HSE06 + SOC gives conduction-band electrons in Ge2 Lu2 O7 in C2/m a Seebeck coefficient S at T = 900 K and doping concentration 1e+18 cm⁻³ of -523 μV/K, a Seebeck coefficient S at T = 900 K and doping concentration 1e+19 cm⁻³ of -326 μV/K and a Seebeck coefficient S at T = 900 K and doping concentration 1e+20 cm⁻³ of -147 μV/K. r²SCAN+U+rVV10 gives Br6 Li2 Mn1 Tl1 in R-3 a maximum local spin magnetic moment μ_spin within a sphere of 4.49 μB. DFT-LDA gives CsCl-type CoSi a calculated band gap of 0.00 eV. r2SCAN meta-GGA gives O4 Sr5 in I4/m a formation energy of -2.55 eV per atom. DFT (PBEsol) predicts that BaCa2Sb2 in P-3m1 (remark: without LO-TO splitting) has a highest optical phonon frequency at Γ of 183 cm⁻¹. r2SCAN meta-GGA gives amorphous Si78Sr22 oxide (remark: a learned potential made the glass) a formation energy of -3.003 eV per atom. HSE06 hybrid DFT gives a S-on-As antisite defect (SAs) in As4 Ga4 S1 Zn1 in R3m (3a site at (0, 0, 0.95)) a (0/+) level relative to the valence band maximum of 1.42 eV and a (0/+) level's depth below the conduction band minimum of 0.00 eV. r²SCAN+rVV10 predicts that a disordered solid solution of SnxW1−xS2 (x = 0.952) in P-3m1 has a site-averaged size of the atomic-sphere spin moment on tungsten of 0.94 μB. r2SCAN meta-GGA gives Ga4 Sc1 Y1 in Immm a bare intraband plasma frequency ħω_p of 4.64 eV, a smallest principal value of unscreened ħω_p of 3.91 eV, a first (lowest) plasmon energy of 14.26 eV, a solar-weighted absorptance of an optically thick sample of 49 %, a fraction of daylight transmitted by a 10-nm-thick film of 27 % and a spectral width of the indefinite-permittivity range of 0.00 eV. r²SCAN with HSE06 band edges gives Mg incorporated on the Al sublattice (MgAl) in Ag2 Al2 S1 Se3 in C2 (under the most favorable growth conditions for the defect) a defect formation energy with EF halfway between the VBM and CBM of 0.25 eV. HSE06 hybrid DFT predicts that CaMn2F10 in C2 has a maximum magnetic moment on an individual atom of 2.40 μB, a magnetization of 0.00 T and an energetic preference for ferromagnetism over the lowest-lying alternative ordering of -3 meV per magnetic atom. DFT (PBEsol) gives Li3 P1 S2 Te2 in Pc a crystallographic density Dx of 3.258 g cm⁻³, a mean NN distance of 2.284 angstrom, an a-axis lattice constant of 6.478 angstrom, a cell length b of 7.109 angstrom, a length of lattice vector c of 10.20 angstrom and a lattice angle β of the conventional cell of 126.4 deg. Measurements on Ba3CoNb2O9 (P-3m1) find a saturation moment per atom of 0.14 μB (powder, in a saturating field, 0.64 K, high-field VSM). DFT-LDA predicts that 1:2 ordered perovskite Ba3CoNb2O9 has a net magnetization of 0.20 Bohr magnetons per atom. r2SCAN meta-GGA predicts that Ag1 Al1 La2 in Pmm2 has an absorptive part of the interband relative permittivity at 0.5 eV of 72, an absorptive part of the interband relative permittivity at 0.75 eV of 54, an absorptive part of the interband relative permittivity at 1 eV of 37, an absorptive part of the interband relative permittivity at 1.25 eV of 35, an absorptive part of the interband relative permittivity at 1.5 eV of 32 and an absorptive part of the interband relative permittivity at 2 eV of 22. HSE06 hybrid DFT gives Gd2ZrO5 in Cmcm a calculated minimum vertical gap between the valence and conduction bands of 5.59 eV. r²SCAN + SOC predicts that Ba1 Co1 O6 Ru1 in P312 has a local orbital moment on Co for spin quantisation along the c axis of 0.042 μB, a local orbital moment on Ru for spin quantisation along the c axis of -0.026 μB, a m_orb(Co) for M ∥ [1 −1 0] of 0.019 μB and a m_orb(Ru) for M ∥ [1 −1 0] of -0.031 μB.